First-principles data

r²SCAN predicts that double perovskite MoZnBa2O6 has an atomic volume of 13.4 Å^3/atom.

r²SCAN predicts that tetragonal Pt9Ti2Sc (P4/mmm) has a ħω_p of 2.91 eV, a Fermi velocity vF (rms) of 3.93 ×10⁵ m/s, a figure of merit ρ0λ of 25.8 ×10⁻¹⁶ Ω m², an ωp,min of 2.65 eV, a ħω_p (max) of 3.03 eV and a figure of merit ρλ along the optimal transport axis of 24.3 ×10⁻¹⁶ Ω m².

r²SCAN predicts that orthorhombic AuRh5Hf2 (Pbam) has an average atomic basin volume of hafnium from Bader analysis of 11.8 Å^3, an average atomic basin volume of rhodium from Bader analysis of 16.2 Å^3 and an average atomic basin volume of gold from Bader analysis of 18.4 Å^3.

r²SCAN gives trigonal ZnMg2Pd9 (P-3m1) a formation enthalpy of -0.42 eV atom⁻¹.

r2SCAN+U shifted to the HSE06 gap predicts that Li4TiF7 (Imm2) has a long-wavelength refractive index of 1.38, an electronic part of the relative permittivity (εel) of 1.90, a refractive index at 589 nm of 1.38, a zero-frequency electronic birefringence Δn(0) of 0.007, a Δn(589 nm) of 0.008 and an Abbe number of 77.

GGA-PBEsol gives Mn_Ti in macedonite (lead titanate) (1 out of 8) an energy of substitution of 4.61 eV.

r²SCAN predicts that tetragonal Ga2InP3 (I-4m2) ((001)-plane biaxial strain: +3%) has a strain along the (001) plane normal of -2.866 %.

r2SCAN+rVV10 shifted to the HSE06 gap gives C4H14MnN8O6 (P-1) a theoretical absorption onset relative to the band gap of 0.04 eV, a photon energy hν at the 10 per micron onset of direct absorption of 3.72 eV, a direct-transition absorption coefficient α(589 nm) of 0.00 per μm and a photovoltaic efficiency limit of a 0.5 μm film from direct optical transitions of 9.9 %.

r2SCAN+rVV10 gives monoclinic ordered CuInTe0.5S1.5 (C2) a G of 25 GPa and an E-modulus of 67 GPa.

GGA-PBEsol predicts that CeB2C2 (P4/mbm) (remark: the magnetic order is undecided) has a maximum local magnetic moment of 0.32 μB, a saturation magnetic polarisation Js of 0.09 T, an absolute value of the spin polarization at EF of 49 % and an energetic preference for ferromagnetism over the lowest-lying alternative ordering of 1 meV per magnetic atom. As measured, it has an ordered moment of 1.5 μB (for Ce, 4.7 K, neutron powder diffraction).

r2SCAN and r2SCAN+rVV10 predicts that rhombohedral Ga2Mg3Se6 (R3) has an ordinary refractive index of 2.293 and a refractive index for light polarized along the c axis of 2.277.

GGA-PBEsol gives Pd2AgGa (P4/mmm) a formation enthalpy of -0.46 eV atom⁻¹.

r²SCAN gives tetragonal yttrium tetraboride (YB4) (P4/mbm) an Y RMS displacement per axis at 0 K of 0.035 Å and a B RMS displacement per axis at 0 K of 0.053 Å.

GFN1-xTB (tight binding) predicts that rock-salt vanadium nitride has an atomic volume of 8.3 Å^3/atom. When VN (Fm-3m) is measured, the volume is 8.77 Å³/atom (diffraction).

HSE06+SOC predicts that the CdSe/HgxMg1−xSe (x = 0.5625) heterojunction on CdSe(001) has a conduction-band edge of Hg0.5625Mg0.4375Se above that of CdSe of -0.208 eV, a valence-band edge of CdSe above that of Hg0.5625Mg0.4375Se of -0.0514 eV, a theoretical Eg(CdSe) of 1.39 eV and a theoretical Eg(Hg0.5625Mg0.4375Se) of 1.13 eV.

r2SCAN+rVV10 with HSE06 band edges predicts that P_S in beta-germanium disulfide (crystallographic site 4e, x/a = 0.07, y/b = 0.17, z/c = 0.6) has an E_ZPL (hole capture, initial charge -1) of 1.94 eV, a Franck–Condon relaxation energy on hole trapping by the -1 charge state of 0.35 eV, an average vibrational quantum for hole capture by a center of charge -1 of 37 meV, a HR factor S, lower limit (h⁺ capture, charge state -1) of 9.6, a classical energy barrier for hole capture by multiphonon emission at charge -1 of 1.80 eV and a free-to-bound emission peak (radiative hole capture, initial q = -1) of 1.59 eV.